Computed values

r²SCAN+rVV10 predicts that AcBe$_2$SeBr$_5$ in P$\bar{4}$2$_1$m has an energy of formation of -1.57 eV per atom.
r²SCAN predicts that ScSiH in Cmcm has a density of 3.29 g/cm³, an energy above competing phases of 23 meV/atom, a cohesive energy of 4.32 eV/atom and a states at Fermi level of 0.17 per eV per atom.
r²SCAN+rVV10 predicts that Mn$_3$Se$_2$S$_4$ in P3m1 has an energy of formation of -0.75 eV per atom.
HSE predicts that FeO in R-3m has a band gap by HSE06 of 0.00 eV.
PET-OMAD-S (machine-learned potential) gives GaAl2PAs2 in P3m1 a volume of 22.0 Å³ per atom.
r²SCAN gives intermetallic K$_3$Au$_5$ in P6$_3$/mmc a density of 9.00 g/cm³, a cohesive energy of 2.78 eV/atom and a states at Fermi level of 0.299 per eV per atom.
r²SCAN+rVV10 predicts that Eu$_2$SBr$_2$ in P$\bar{3}$m1 (remark: the magnetic order is undecided) has a largest atomic moment of 6.84 μB, a magnetisation of 1.07 T and a lead of parallel spins over the best other order of 0.0 meV per magnetic atom.
r²SCAN gives NaZnNbO4 in P3 an energy of formation of -2.36 eV per atom.
HSE gives sodium silver lutetium fluoride (NaAgLuF$_5$) in Pmc2$_1$ a calculated band gap of 4.80 eV.
Measurements on Ca2SnO4 (Pbam) find a volume of 13.02 Å³/atom (diffraction). GGA-PBE gives Ca2SnO4 in Pbam a volume of 13.4 Å³ per atom.
r²SCAN predicts that intermetallic Sc$_2$MgRe in P4/mmm has a volume of 20.6 Å³ per atom.
HSE predicts that potassium magnesium indium antimonide (KMgInSb$_2$) in P3m1 has a calculated least direct gap of 0.23 eV.